Within r2SCAN, trigonal Cs3Ag2AcF9 (#164) is found to have a field gradient Vzz (Ag) of -0.59 ×10²¹ V/m², a field gradient's asymmetry (Ag) of 0.00, a field gradient Vzz (Ac) of -22.4 ×10²¹ V/m² and a field gradient's asymmetry (Ac) of 0.00.
Within rVV10, tetragonal LaSc2Ga2 (#139) is found to have a density of states within about 0.2 eV of the Fermi level of 0.916 states/eV per atom.
Within rVV10, A15 Nb3Pb is found to have a volume of 19.8 Å³ per atom. When Nb3Pb (Pm-3n) is measured, the volume is 18.96 Å³/atom (diffraction).
Within r2SCAN, tetragonal Pt2GaGe3 (#115) is found to have a volume of 17.9 Å³ per atom.
Mobile holes (h⁺) in rhombohedral InGa5As4 (#160) was studied in HSE06 + spin-orbit coupling, where its Seebeck coefficient at 300 K (doping 1e+18 per cm³) equals 0 μV/K, its Seebeck coefficient at 300 K (doping 1e+19 per cm³) equals 0 μV/K, its Seebeck coefficient at 300 K (doping 1e+20 per cm³) equals 0 μV/K and its Seebeck coefficient at 300 K (doping 1e+21 per cm³) equals 2 μV/K.
tetragonal Cu4AgZn8 (#139) was studied in r2SCAN, where its colour CIELAB (L*) equals 89, its colour CIELAB (a*) equals 1, its colour CIELAB (b*) equals 0.00 and its colour CIELAB (C*) equals 1.
Within r2SCAN+rVV10 shifted to the HSE06 gap, rhombohedral NaOsCl6 (#148) is found to have a refractive index at long wavelengths of 2.21, an electronic permittivity of 4.87, a refractive index at 589 nm of 2.69, a birefringence at long wavelengths of 0.023, a birefringence at 589 nm of 0.147 and an onset of direct absorption at 1 per μm of 2.17 eV.
Within r2SCAN, a (10-10)-oriented surface of trigonal La3Ga5HfO14 (#150) (outermost layer Ga, subsurface O, from the bulk band edges) is found to have a surface ionization energy of 7.95 eV.
tetragonal MgCdSi2As4 (#82) was studied in r2SCAN, where its mean electronic permittivity equals 9.95.
Within r2SCAN+rVV10 with HSE06 band edges, Cd on Ag's site in AgCdInS3 (Cm) (in the growth that favours it most) is found to have a formation energy with Fermi level at valence band top (charge +1) of -0.47 eV and a formation energy with Fermi level at valence band top (charge 0) of 0.76 eV.
The neutral Ni vacancy (next to 4 B, 4 Fe and 7 Ni) in monoclinic FeNi3B2 (#5) (vs. pure elements, 36 atoms/cell) was studied in PBEsol, where its formation energy equals 1.84 eV.
Within r2SCAN, BaTaS3 (P63/mmc) is found to have a width of hyperbolic range of 0.48 eV and a mean interband ε2 from 800 to 2500 nm of 3.9.
Within r2SCAN, PbAmF7 (P21) is found to have an electrons per atom (filled shells, Am 5f) of 6.1, a band centre from the valence band top (filled shells, Am 5f) of -0.46 eV, an electrons per atom (filled shells, F 2p) of 5.5 and a band centre from the valence band top (filled shells, F 2p) of -4.57 eV.
Ca2AgIn5 (I4/mmm) was studied in r2SCAN, where its states at the Fermi level per eV per atom of its element (Ca 3d) equals 0.51, its states at the Fermi level per eV per atom of its element (Ag 4d) equals 0.067, its states at the Fermi level per eV per atom of its element (In 5s) equals 0.063 and its states at the Fermi level per eV per atom of its element (In 5p) equals 0.41.
Within r2SCAN+rVV10 with HSE06 band edges, rhombohedral Ba3V2O8(01-12) covered by cubic Ca3PN(110) is found to have a valence offset (film less substrate) of 4.63 eV and a conduction offset (film less substrate) of 0.91 eV.
Within r2SCAN, trigonal BaNpNbO6 (#163) is found to have a volume of 16.8 Å³ per atom.